Computed values

formula  symmetry  system  theory  remark  result  lab value
Cd3Pt2Au  #123  -  r2SCAN+SOC  -  mean atomic volume 17.5 Å³/atom  -
Na2CdCl4  #55  conduction-band electrons  HSE06 + spin-orbit coupling  -  thermopower S with 1e+18 carriers/cm³ at 900 K -525 uV/K; thermopower S with 1e+19 carriers/cm³ at 900 K -329 uV/K; thermopower S with 1e+20 carriers/cm³ at 900 K -149 uV/K  -
La2Au4Zn3Ga  #115  -  r2SCAN meta-GGA  -  Fermi-level density of states g(E_F) in the presence of SOC 0.61 per eV per atom  -
AgZn4  #71  -  DFT (PBEsol)  without LO-TO splitting  top zone-centre optical mode 175 cm⁻¹  -
4H-carborundum  -  substitutional chlorine on the carbon site, site 2b at 1/3 2/3 0.44  HSE06 hybrid DFT  -  FWHM at 300 K of the luminescence from hole capture by a centre of charge +2 0.45 eV  -
V4In2CN  #164  -  HSEsol  -  mean density of states in a window of roughly ±0.4 eV centred on E_F 0.492 states/eV per atom  -
Bi6NpO12  R-3  temperature: 300  HSE06+D3  without scattering by spins  phonon thermal conductivity in the direction of highest conductivity at 300 K from HSE06 Boltzmann transport calculations 2.80 W/(m K); average isotopically pure lattice thermal conductivity at 300 K (BTE, HSE06) 2.25 W/(m K); κ_lat (a axis, 300 K, HSE06 BTE) 1.98 W/(m K); lattice contribution to the thermal conductivity along b at 300 K (Boltzmann transport, HSE06 hybrid functional) 1.98 W/(m K); c-axis lattice thermal conductivity at 300 K from the Boltzmann transport equation with HSE06 2.80 W/(m K)  -
WGe2 (tungsten digermanide)  #62  -  r2SCAN meta-GGA  -  CIE 1976 lightness 74; color coordinate a* -1; b* value -2; CIELAB chroma C* 2  -
PbFCl-type strontium fluoride chloride  -  -  r2SCAN meta-GGA  -  V_zz at the Sr nucleus 0.76 ×10²¹ V/m²; strontium electric field gradient (EFG) asymmetry parameter 0.00; Sr NQCC (absolute value) 5.62 MHz; max. NQR freq. (Sr) 0.937 MHz; V_zz at the Cl nucleus -1.55 ×10²¹ V/m²; chlorine electric field gradient (EFG) asymmetry parameter 0.00  -
KNa2CrO4  #23  -  r2SCAN+U  -  m_e* along b 2.7 m₀; m_e* along a 4.7 m₀; conduction-band effective mass along c 14 m₀  -
NZP-type CdZr4(PO4)6  -  -  r2SCAN meta-GGA  -  mean Cd on-site force constant 96 N/m; mean Zr on-site force constant 407 N/m; mean P on-site force constant 1014 N/m; mean O on-site force constant 351 N/m  -
Ag2SnTe2S  #36  hole-type charge carriers  HSE06 + spin-orbit coupling  -  largest ratio of power factor to scattering time at 300 K 9.7 ×10¹⁰ W/(m K² s); largest ratio of power factor to scattering time at 600 K 19 ×10¹⁰ W/(m K² s); largest ratio of power factor to scattering time at 900 K 26 ×10¹⁰ W/(m K² s)  -
Mo4MnSi3  #140  -  r2SCAN meta-GGA  -  Fermi-level density of states 0.42 per eV per atom  -
Ba2CaSi4B2O14  I-42m  -  r2SCAN meta-GGA  -  ε_s 7.2  -
cubic calcium titanium oxide  -  -  HSE06 hybrid DFT  -  mean atomic volume 11.3 Å³/atom  CaTiO3 (Pnma): volume 11.17 Å³/atom (diffraction)
LiCaCeCl6  #163  -  r2SCAN+U  -  convex hull distance ΔE_hull 44 meV per atom; ρ 2.77 g/cm^3  -
Cs4CdCl6  #167  -  r2SCAN+rVV10  -  Cs 5p PDOS per atom integrated over occupied states 6.0; mean energy of the filled cesium 5p states measured from the valence band edge -5.92 eV; Cd 4d PDOS per atom integrated over occupied states 10; mean energy of the filled cadmium 4d states measured from the valence band edge -6.15 eV; Cl 3p PDOS per atom integrated over occupied states 5.8; mean energy of the filled chlorine 3p states measured from the valence band edge -0.70 eV  -
Sr-terminated cubic perovskite-type SrVO3(001) covered by Al(111)  -  -  r2SCAN+rVV10  this method failed its lab check  ideal work of separation 1.06 J/m2; interfacial work of adhesion (bounded above by 2γ of the metal) 1.06 J/m2; equilibrium contact angle 88 °  -
Mg5AlSn4  P4/mmm  -  r2SCAN meta-GGA  -  Al 3p PDOS per atom integrated over occupied states 2.8; normalized first moment of the occupied Al 3p projected density of states about E_F -2.84 eV; Sn 5s PDOS per atom integrated over occupied states 1.7; normalized first moment of the occupied Sn 5s projected density of states about E_F -7.23 eV; Sn 5p PDOS per atom integrated over occupied states 3.3; normalized first moment of the occupied Sn 5p projected density of states about E_F -3.17 eV  -
B20 ruthenium monosilicide  -  substitutional gallium on the silicon site  HSE06 hybrid DFT  -  acceptor level (0/-1) above E_v 0.01 eV; acceptor level (0/-1) below E_c 0.75 eV  -
BaZn(BO3)F  P-6  Cl on O's site  r2SCAN with HSE06 band edges  -  donor level (+1/0) above E_v 4.62 eV; donor level (+1/0) below E_c 0.85 eV; acceptor level (0/-1) above E_v 4.86 eV; acceptor level (0/-1) below E_c 0.61 eV  -
Sb2O3 (diantimony trioxide)  #56  interstitial oxygen  HSE06 hybrid DFT  further charges may be stable  transition level (0/-2) above E_v 1.63 eV; transition level (0/-2) below E_c 1.56 eV  -
Tl2CaCeS4  #10  -  r2SCAN+rVV10  -  m_e* along b 8.4 m₀; effective mass of electrons in the [101] direction 22 m₀  -
(10-10)-oriented ScMnGe surface  #189  top layer Ge, then Sc  r2SCAN meta-GGA  -  work function φ 4.16 eV  -